DFT results

ZrGa2Al3 (C2/c, no. 15) | r²SCAN | reflectivity at 450 nm 63 % | reflectivity at 550 nm 62 % | reflectivity at 633 nm 61 % | reflectivity at 650 nm 62 %
orthorhombic gadolinium manganite | rVV10 | volume per atom 11.9 Å³/atom; vs experimental value: volume 11.59 Å³/atom (diffraction)